rutile ZnF2 (P42/mnm): theory against experiment

### C12
| source | value | notes |
|---|---|---|
| BEEF-vdW | 72.9 GPa | calculated |
| DFT (PBEsol) | 99.07 GPa | calculated |
| r²SCAN+D4 | 109 GPa | calculated |
| SevenNet-l3i5 (machine-learned potential) | 83.23 GPa | calculated |
| HSE06 hybrid DFT | 91.6 GPa | calculated |
| HSE06+D3 | 103 GPa | calculated |
| DFT (PBE) | 79 GPa | calculated |
| SCAN | 106 GPa | calculated |
| revPBE | 62.1 GPa | calculated |
| r²SCAN+rVV10 | 114 GPa | calculated |
| r²SCAN+D3 | 110 GPa | calculated |
| r²SCAN0 | 110 GPa | calculated |
| PBE0 | 92.8 GPa | calculated |
| r2SCAN meta-GGA | 105 GPa | calculated |
| expt. | 91.8 GPa | - |

### C13
| source | value | notes |
|---|---|---|
| r²SCAN+D3 | 99.5 GPa | calculated |
| vdW-DF2 | 78.7 GPa | calculated |
| PBE0 | 89.7 GPa | calculated |
| B3LYP | 85.3 GPa | calculated |
| r2SCAN meta-GGA | 97.6 GPa | calculated |
| r²SCANh | 98.7 GPa | calculated |
| HSE06 hybrid DFT | 88.7 GPa | calculated |
| DFT-LDA | 109 GPa | calculated |
| DFT (PBEsol) | 94.51 GPa | calculated |
| PBE+D3 | 86.4 GPa | calculated |
| HSE06+D3 | 93.5 GPa | calculated |
| RPBE | 69.2 GPa | calculated |
| rev-vdW-DF2 | 87.6 GPa | calculated |
| SCAN | 103 GPa | calculated |
| expt. | 83 GPa | - |

### Entropy at 300 K
| source | value | notes |
|---|---|---|
| DFT (PBEsol) | 76.53 J/(K mol ZnF2) | calculated |
| expt. | 73.68 J/(mol K) | standard entropy, 298 K |
| expt. | 74 J/(mol K) | standard entropy, tetragonal |
| expt. | 73.7 J/(mol K) | standard entropy, 298 K |
| expt. | 17.6 cal/(mol K) | standard entropy, 298 K |

### Cohesive energy
| source | value | notes |
|---|---|---|
| r²SCAN+rVV10 | 3.77 eV/atom | calculated |
| AFQMC, on the r²SCAN structure | 3.65 eV/atom | calculated |
| RPA, on the r²SCAN structure | 3.42 eV/atom | calculated |
| r2SCAN meta-GGA | 3.67 eV/atom | calculated |
| DFT (PBE) | 3.44 eV/atom | calculated |
| AFQMC on cohesion (with the RPA's size correction) | 3.648 eV/atom | calculated |
| expt. | 244.8 kcal/mol, or 3.539 eV per atom | 298 K, atomization enthalpy |
| expt. | 3.63 eV per atom | heats of formation |

### Transverse speed of sound
| source | value | notes |
|---|---|---|
| r2SCAN meta-GGA | 2.75 km/s | calculated |
| SevenNet-l3i5 (machine-learned potential) | 2.64 km/s | calculated |
| DFT (PBE) | 2.638 km/s | calculated |
| DFT (PBEsol) | 2.694 km/s | calculated |
| expt. | 2.82 km/s | rutile, 296 K, isotropic Hill average from single-crystal elastic constants, ultrasonic pulse |
| expt. | 2.818 km/s | rutile, 298 K, Hill average of single-crystal constants, ultrasonic pulse |

### Melting point
| source | value | notes |
|---|---|---|
| PET-MAD corrected by r²SCAN, by thermodynamic integration | 1140 K | calculated |
| expt. | 872 °C, or 1145 K | tetragonal |